[hybrid DFT (HSE06)] SrSbO3 in P21/c, no. 14: theoretical smallest direct band-gap energy Eg,dir = 2.87 eV, theoretical band-gap energy (incl. SOC) = 1.97 eV, theoretical minimum vertical band gap in the presence of SOC = 2.84 eV
[r2SCAN+rVV10] CsAmCl3 in P4/mbm, no. 127: theoretical smallest direct band-gap energy Eg,dir = 0.93 eV, theoretical band-gap energy (incl. SOC) = 0.28 eV
[hybrid DFT (HSE06)] CdPaPuO6 in P42nm, no. 102: theoretical smallest direct band-gap energy Eg,dir = 3.01 eV
[hybrid DFT (HSE06)] CsK2In3Cl6 in C2/m, no. 12: theoretical smallest direct band-gap energy Eg,dir = 3.63 eV, theoretical band-gap energy (incl. SOC) = 3.29 eV
[hybrid DFT (HSE06)] GaNb(PO4)2(SO4) in Cc: theoretical smallest direct band-gap energy Eg,dir = 4.38 eV, theoretical band-gap energy (incl. SOC) = 4.37 eV
[HSE06+D3] fluorite-type strontium dichloride: theoretical smallest direct band-gap energy Eg,dir = 6.81 eV; vs experiment: band gap = 7.5 eV (Cl K and L2)
[hybrid DFT (HSE06)] Ca2LaTaO6 in P-1: theoretical smallest direct band-gap energy Eg,dir = 5.80 eV
[hybrid DFT (HSE06)] ZnIrTaO6 in P42nm, no. 102: theoretical smallest direct band-gap energy Eg,dir = 1.57 eV
[hybrid DFT (HSE06)] NiAl2O4 in Cm: theoretical smallest direct band-gap energy Eg,dir = 4.21 eV
[hybrid DFT (HSE06)] Mn2Hf3S8 in C2/m, no. 12: theoretical smallest direct band-gap energy Eg,dir = 1.63 eV, theoretical band-gap energy (incl. SOC) = 1.62 eV
[DFT (r2SCAN)] Na2CuIrF7 in Imma, no. 74: theoretical smallest direct band-gap energy Eg,dir = 0.57 eV, theoretical band-gap energy (incl. SOC) = 0.29 eV
[hybrid DFT (HSE06)] OsBr2Cl8 in C2/m, no. 12: theoretical smallest direct band-gap energy Eg,dir = 0.39 eV
[hybrid DFT (HSE06)] C14H9ClN4O2 in P21, no. 4: theoretical smallest direct band-gap energy Eg,dir = 3.01 eV, theoretical band-gap energy (incl. SOC) = 3.01 eV
[r2SCAN+rVV10] Er6NiI10 in P-1, no. 2 (remark: 4f levels left out): theoretical smallest direct band-gap energy Eg,dir = 0.83 eV, theoretical band-gap energy (incl. SOC) = 0.70 eV, theoretical minimum vertical band gap in the presence of SOC = 0.80 eV
[r2SCAN+rVV10] CsNaLiP in R3m, no. 160: theoretical smallest direct band-gap energy Eg,dir = 0.45 eV
[hybrid DFT (HSE06)] LiTlIn2I4 in P2/m, no. 10: theoretical smallest direct band-gap energy Eg,dir = 1.75 eV, theoretical band-gap energy (incl. SOC) = 1.44 eV, theoretical minimum vertical band gap in the presence of SOC = 1.58 eV